Task: estimate the r2SCAN result for YFe3Al9 (space group C2/m).
Answer: site moments (Y) -0.09 μB

Task: estimate the r2SCAN+rVV10 result for C12H24HgI2O6 (space group C2/m).
Answer: volume 10.1 Å³/atom
When it is measured, the volume is 10.70 Å³/atom (293 K, diffraction).

Q: What does SG4 give for TiGeO4 (space group I-4m2) (-3.6% (110) biaxial strain)?
A: The static dielectric constant is 17.4.

Task: estimate the PBEsol result for Sn3PtS7Te (space group R3m) (+3% uniaxial strain along [0001], other dimensions held) (remark: doubtful: two programs disagree under PBEsol).
Answer: electron effective mass 1.37 m_e